{"formula": "potassium lithium manganese chloride (KLiMnCl6)", "sg": "P312", "xc": "PBEsol", "calculated band gap [eV]": 1.68}
{"formula": "orthorhombic copper metagermanate", "case": "(001) biaxial strain, ε = +1%", "xc": "HSE06+D3(BJ)", "remark": "not the ground state; without LO-TO splitting", "top zone-centre optical mode [cm⁻¹]": 901, "measured": "unstrained CuGeO3 (orthorhombic, Pmma): highest zone-centre phonon 880 cm⁻¹ (powder, 300 K, FT-Raman spectroscopy)"}
{"formula": "Ba12Sr3Mg", "sg": "P4/mmm", "xc": "r2SCAN", "local magnetic moment on Mg [μB]": -0.09}
{"formula": "Na2HfTe2S", "sg": "C2/m", "xc": "r2SCAN+rVV10", "E_hull [meV/atom]": 27, "E_coh [eV/atom]": 4.12, "density ρ [g/cm³]": 5.38, "formation energy with SOC [eV/atom]": -1.271}
{"formula": "NaTbP2S6", "sg": "P-1", "xc": "r2SCAN", "elastic stiffness constant C44 [GPa]": 23.0, "elastic stiffness constant C55 [GPa]": 14.9, "elastic stiffness constant C66 [GPa]": 13.7, "elastic stiffness constant C14 [GPa]": -3.3, "elastic stiffness constant C15 [GPa]": 2.6, "elastic stiffness constant C16 [GPa]": -2.2}
{"formula": "cesium lithium cerium oxide (CsLiCeO3)", "sg": "Cmcm", "xc": "r2SCAN", "Li quadrupolar coupling constant C_Q (absolute value) [MHz]": 0.139, "Li NQR frequency ν_NQR (highest line) [MHz]": 0.076, "principal EFG component V_zz at the Ce site [×10²¹ V/m²]": 25.0, "cerium electric field gradient (EFG) asymmetry parameter": 0.64}
{"formula": "monoclinic ZrO2", "sg": "P21/c", "case": "Ga on Zr's site next to Ge on Zr's site", "xc": "r2SCAN", "remark": "the host may rearrange around Ga_Zr–Ge_Zr(+1); the host may rearrange around Ga_Zr–Ge_Zr(+2); a level of Ga_Zr–Ge_Zr may be missing", "trap level E_t − E_v (+2/+1) [eV]": -0.22}
{"formula": "Sc2Se3 (scandium sesquiselenide)", "sg": "Fddd", "case": "substitutional Co impurity at the Sc site (CoSc), Wyckoff position 16g (0.12, 0.12, 0.04)", "xc": "r2SCAN with HSE06 band edges", "acceptor ionization energy (0/−1) [eV]": 0.61, "trap depth E_c − E_t (0/−1) [eV]": 0.85, "trap level E_t − E_v (−1/−2) [eV]": 1.16, "trap depth E_c − E_t (−1/−2) [eV]": 0.30}
{"formula": "Sc2AuIn intermetallic", "sg": "Fm-3m", "xc": "r2SCAN", "calculated band gap including spin-orbit coupling [eV]": 0.00}
{"formula": "MgScRhPt", "sg": "P42/mmc", "xc": "MACE-MPA-0 (machine-learned potential)", "cell volume per atom [A^3/atom]": 16.2}
{"formula": "LaRhAuGa2 intermetallic", "sg": "P4/nmm", "xc": "r2SCAN", "mean Bader basin volume V_Bader of La [Å^3]": 21.9, "mean Bader basin volume V_Bader of Rh [Å^3]": 22.7, "mean Bader basin volume V_Bader of Au [Å^3]": 23.6, "mean Bader basin volume V_Bader of Ga [Å^3]": 15.7}
{"formula": "magnesium zinc oxide (Mg3ZnO4)", "sg": "P4/mmm", "xc": "HSE06", "calculated band gap [eV]": 4.53}
{"formula": "strontium actinium neptunium nitride (Sr2AcNpN4)", "sg": "P2/m", "xc": "r2SCAN", "Ac 6d orbital occupancy per atom": 1.5, "mean energy of the filled actinium 6d states measured from the valence band edge [eV]": -2.57, "Ac 5f orbital occupancy per atom": 0.5, "mean energy of the filled actinium 5f states measured from the valence band edge [eV]": -2.71, "Np 6d orbital occupancy per atom": 1.9, "mean energy of the filled neptunium 6d states measured from the valence band edge [eV]": -2.70}
{"formula": "vivianite-type Mg3(PO4)2·8H2O", "xc": "HSE06", "calculated minimum vertical gap between the valence and conduction bands [eV]": 7.08, "calculated band gap including spin-orbit coupling [eV]": 7.08}
{"formula": "La4Se5S", "sg": "Immm", "xc": "r2SCAN with spin–orbit coupling", "spin splitting of the valence band [meV]": 0.00, "valence-band spin-splitting strength α_v [eV Å]": 0.00, "spin splitting Δ_CB [meV]": 0.00, "spin-splitting coefficient α for conduction electrons [eV Å]": 0.00}
{"formula": "La3AlC", "sg": "Pm-3m", "xc": "r2SCAN", "electronic density of states near the Fermi level (within about 0.4 eV) [states/eV per atom]": 0.675, "Hill shear modulus [GPa]": 38.28, "isotropic Young's modulus in the Voigt–Reuss–Hill (VRH) scheme [GPa]": 94.18, "elastic stiffness coefficient c11 [GPa]": 111.6, "elastic stiffness coefficient c12 [GPa]": 31.45, "elastic stiffness coefficient c44 [GPa]": 37.13}